Calculated properties

According to LDA, 4H-silicon carbide [P6_3mc, hexagonal] (-3.6% (0001) biaxial strain) has a strain energy of 55.14 meV atom⁻¹ and a mean in-plane stress (negative in compression) of -25.65 GPa.

At the HSE06 level, AcFe2RhO6(O2) [P2/m, monoclinic] shows a theoretical band-gap energy of 1.29 eV.

At the r2SCAN+rVV10 shifted to the HSE06 gap level, KBaI2Br [Cmcm, orthorhombic] shows a long-wavelength refractive index of 1.80, a clamped-ion dielectric permittivity ε(∞) of 3.25, a refractive index n (λ = 589 nm) of 1.85, a long-wavelength birefringence of 0.040, a birefringence value (Δn) at λ = 589 nm of 0.047 and a reciprocal dispersive power of 27.

According to r2SCAN+rVV10, La6GeP2S3 [C2/m, monoclinic] has a mean ε2 over 800–2500 nm (interband only, no Drude term) of 3.5.

At the r2SCAN level, RhPd2Pt6 [C2/m, monoclinic] shows a Rh magnetic moment of 1.26 μ_B and a Pd magnetic moment of 0.44 μ_B.

According to r2SCAN, AlNbO4 (aluminum niobate) [P2/c, monoclinic] has a convex hull distance ΔE_hull of 15 meV atom⁻¹, an E_coh per atom of 6.64 eV per atom and a ρ of 5.07 g/cc.

At the LDA level, Mg2PdIn [P4/mmm, tetragonal] (remark: without LO-TO splitting) shows a maximum zone-center phonon frequency (no LO-TO splitting) of 305 cm^-1.

According to PBEsol, NaIn3 [Pm-3m, cubic] has a volume per atom of 24.6 A^3/atom.

According to r2SCAN, Ni6InAs [P4/mmm, tetragonal] has a magnitude of the As quadrupole coupling constant of 11.9 MHz and a maximum arsenic nuclear quadrupole resonance (NQR) frequency of 5.95 MHz.

According to r2SCAN, SrAg2F11 [I4/mcm] has an Ag 4d orbital occupancy per atom of 8.4, a band center ε_4d − E_VBM of occupied Ag states of -5.27 eV, a F 2p orbital occupancy per atom of 5.5 and a band center ε_2p − E_VBM of occupied F states of -2.27 eV.

According to HSE06, substitutional chlorine on the oxygen site in C2H10N2O6P2Zn2 [P2_1/c, monoclinic] (Wyckoff 4e, x = 0.43, y = 0.73, z = 0.2) has an ε(+1/0) − Ev of 3.95 eV, an Ec − ε(+1/0) of 3.15 eV, an ε(0/−1) − Ev of 3.95 eV and an Ec − ε(0/−1) of 3.15 eV.

At the r2SCAN level, Ca3Au3Sn2 [Cmcm] shows a nearest-neighbour Au–Sn distance of 2.72 Å and a nearest-neighbour Ca–Au distance of 3.15 Å.

At the r2SCAN+rVV10 level, BiSbTe3 [R3m] shows a stiffness coefficient c11 of 73.2 GPa, a stiffness coefficient c12 of 18.9 GPa, a stiffness coefficient c13 of 18.5 GPa, a stiffness coefficient c33 of 32.5 GPa, a stiffness coefficient c44 of 20.1 GPa and a stiffness coefficient c14 of -10.5 GPa.

At the r2SCAN + SOC level, holes in Ba3ZnPtO6 [R-3c, rhombohedral] shows a Seebeck coefficient S at T = 300 K and doping concentration 1e+18 cm⁻³ of 727 μV/K, a Seebeck coefficient S at T = 300 K and doping concentration 1e+19 cm⁻³ of 528 μV/K, a Seebeck coefficient S at T = 300 K and doping concentration 1e+20 cm⁻³ of 330 μV/K and a Seebeck coefficient S at T = 300 K and doping concentration 1e+21 cm⁻³ of 128 μV/K.

According to r2SCAN+U, NaFeF4 (sodium tetrafluoroferrate) [P2_1/c, monoclinic] has a critical temperature for antiferromagnetic order of 110 K, a magnetic transition temperature from mean-field theory (MFT) of 272 K, a paramagnetic Curie temperature θp of -280 K, a magnon band width of 28 meV and a maximum magnon velocity of 12 km/s. When it is measured, the Néel temperature is 111.5 K (powder, Mössbauer spectroscopy) and the Curie-Weiss temperature is -325 K (powder, fit above 450 K, magnetic susceptibility).

At the r2SCAN with the coupling to phonons level, MgAl2 [Fd-3m, cubic] shows an electronic heat capacity coefficient γel (r2SCAN functional) of 3.52 mJ/(mol K²).

According to r2SCAN, NdPtSi [I4_1md, tetragonal] has a nearest-neighbour Pt–Si distance of 2.41 Å and a nearest-neighbour Nd–Pt distance of 3.14 Å.

According to HSE06, NaMnBO3 [C2/c, monoclinic] has a theoretical band-gap energy of 4.30 eV.

At the HISS+SOC level, a (110)-oriented surface of IrPtSi [F-43m, cubic] (t_film = 11.9 Å) shows an electronic DOS in a window of about ±0.2 eV centered on the Fermi energy of 0.282 states/eV per atom.

According to r2SCAN, Ti2NiAl3 [P6_3/mmc, hexagonal] (remark: metallic, and in good metals electrons carry most of the heat) has a K/G of 1.31, a longitudinal sound velocity vL of 7.81 km/s, a transverse elastic wave velocity vt of 4.80 km/s, an average elastic wave velocity vm of 5.30 km/s, a Debye temp. of 642 K and a theoretical minimum κL of 1.6 W/m-K.

According to r2SCAN, Ca2NiPtP2 [Pmc2_1, orthorhombic] has a B0 of 99 GPa.

According to r2SCAN+D3(BJ), C6H3F3 [C2/c] (at 6 GPa) (remark: without LO-TO splitting) has a maximum zone-center phonon frequency (no LO-TO splitting) of 3317 cm^-1.

According to PBEsol, RhBi [Cmcm] has a magnetization M of 0.00 μB/atom.

According to r2SCAN+rVV10, C18H4F4N4S4 [P-1, triclinic] has a convex hull distance ΔE_hull of 302 meV atom⁻¹, an E_coh per atom of 5.49 eV per atom and a ρ of 1.99 g/cc.

According to r2SCAN, LiCa3PtO6 [R-3c, rhombohedral] has a nearest-neighbour Pt–O distance of 1.98 Å, a nearest-neighbour Li–O distance of 2.22 Å and a nearest-neighbour Ca–O distance of 2.31 Å.

At the MACE-MPA-0+D3(BJ) (machine-learned potential) level, tolovkite (IrSbS) shows a volume per atom of 18.4 A^3/atom. In the lab, IrSbS (Pca21) shows a volume of 18.23 Å³/atom (diffraction).

At the r2SCAN+rVV10 level, Ta(110) in contact with orthorhombic perovskite-structured LaScO3(100) (remark: this method failed a lab check: a work of adhesion's change between two substrates) shows a reversible work per unit area to separate the interface into two free surfaces of 2.13 J/m^2, a work of adhesion (lesser of the work of separation and twice the metal surface energy) of 2.13 J/m^2 and a contact angle of 105 deg.

According to r2SCAN+rVV10, CdP2(110) on a WSe2(0001) substrate has a work per unit area to separate the interface into two free surfaces of 0.357 J/m^2, a closest atomic contact across the interface of 2.96 Å and a potential step due to the interface dipole of 0.228 eV.

According to r2SCAN+D3(BJ), C10H6Cl2N2S2 [P-1, triclinic] (at 2 gigapascals) has a theoretical Eg (direct) of 2.465 eV.

According to r2SCAN, Ag3Zn2Al6 [R-3m, rhombohedral] has a hyperbolic bandwidth of 0.00 eV and a mean ε2 over 800–2500 nm (interband only, no Drude term) of 75.

According to HSE06, Li2GeO3 (lithium metagermanate) [Cmc2_1, orthorhombic] has a hole Fermi surface complexity factor (HSE06) of 3.0, a hole mass mh along the lowest-mass direction with the HSE06 hybrid functional of 2.78 m_e, a HSE06 hole effective mass along the heaviest direction of 7.91 m_e, a HSE06 minimum direct VB1–VB2 splitting near the VBM of 0.00 eV, an assured hole complexity factor calculated with the HSE06 hybrid functional of 1.4 and an assured hole DOS mass mdh calculated with the HSE06 hybrid functional of 5.39 m_e.

According to LDA, CoMoIrRh [Pmmm] has an electronic DOS in a window of about ±0.2 eV centered on the Fermi energy of 0.982 states/eV per atom and a Fermi-surface average of vF of 3.250 10⁵ m/s.